Simulation summary

[DFT (r2SCAN)] Al₂Pt₉Y [P4/mmm]: compression modulus = 222 GPa
[DFT (r2SCAN)] UCdPbO₆ [Cmmm]: compression modulus = 132 GPa
[r²SCAN+U] BaCoSe₂O₈ [R-3]: compression modulus = 54 GPa
[DFT (r2SCAN)] Ti₅MnN₆ [C2/m]: compression modulus = 272 GPa
[DFT (r2SCAN)] PtNiHf₂ [P2₁/m]: compression modulus = 176 GPa
[DFT (r2SCAN)] AgAu5Sb [P4/mmm]: compression modulus = 112 GPa
[DFT (r2SCAN)] Cu₉PtPd₂ [P4/mmm]: compression modulus = 175 GPa
[DFT (r2SCAN)] InAu₂TlTe₄ [I222]: compression modulus = 16 GPa
[DFT (PBEsol)] NbAl5 [Cm]: compression modulus = 107 GPa
[DFT (PBEsol)] In₂Ir₂B [Immm]: compression modulus = 169 GPa
[r²SCAN+rVV10] 1T-HfS₂ [P-3m1]: compression modulus = 39 GPa [experiment: bulk modulus 31.9 GPa]
[DFT (r2SCAN)] Mg₂Ag₆BaGe₄O₁₂ [C2/m]: compression modulus = 121 GPa
[DFT (r2SCAN)] RhMgYSi₂ [C2/m]: compression modulus = 101 GPa
[PET-OMAD-S (machine-learned potential)] Ga₂B₃P₅ [Imm2]: compression modulus = 121 GPa
[r²SCAN+U] quadruple perovskite Fe₄Cu₃PrO₁₂: compression modulus = 208 GPa
[DFT (PBEsol)] ordered Mg₂Sn₀.₇₅Ge₀.₂₅ [Pm-3m]: compression modulus = 46 GPa
[PET-OMAD-S (machine-learned potential)] IrW₄Ti₅ [P4/mmm]: compression modulus = 190 GPa
[DFT (r2SCAN)] Ni4As3Se5 [R3]: compression modulus = 90 GPa
[DFT (r2SCAN)] Al₄Ta₂Zr [I4/mmm]: compression modulus = 145 GPa
[DFT (r2SCAN)] CuAgF₆ [P312]: compression modulus = 75 GPa
[EAM (force field)] Pt₂Ni₇ [P-62m]: compression modulus = 182 GPa
[DFT (r2SCAN)] EuGe2-type BaSi₂: compression modulus = 55 GPa [experiment: BaSi2 (Pnma): bulk modulus 27.9 GPa]
[DFT (r2SCAN)] Na2SeO4 [Fddd]: compression modulus = 43 GPa
[r²SCAN+rVV10] TlRe3S4Cl2 [P-1]: compression modulus = 26 GPa
[DFT (r2SCAN)] AgScF4 [P21/c]: compression modulus = 45 GPa
[DFT (r2SCAN)] ordered Cu₃Ge₀.₂₅Si₀.₇₅ [P4/mmm]: compression modulus = 158 GPa
[DFT (r2SCAN)] Cu₅NaCs₂Se₆ [P-4m2]: compression modulus = 49 GPa
[MACE-MPA-0 (machine-learned potential)] Mo₂Ti₂CN [Imm2]: compression modulus = 218 GPa
[r²SCAN+rVV10] La2SbTe3 [P-4m2]: compression modulus = 60 GPa
[DFT (r2SCAN)] Al₁₁FeCa [C2/m]: compression modulus = 82 GPa
[PET-MAD-S 1.6 (machine-learned potential)] HfPdCu [I4mm]: compression modulus = 132 GPa
[DFT (r2SCAN)] Zn₁₈ScLa₁₇Si₁₈ [P-6m2]: compression modulus = 79 GPa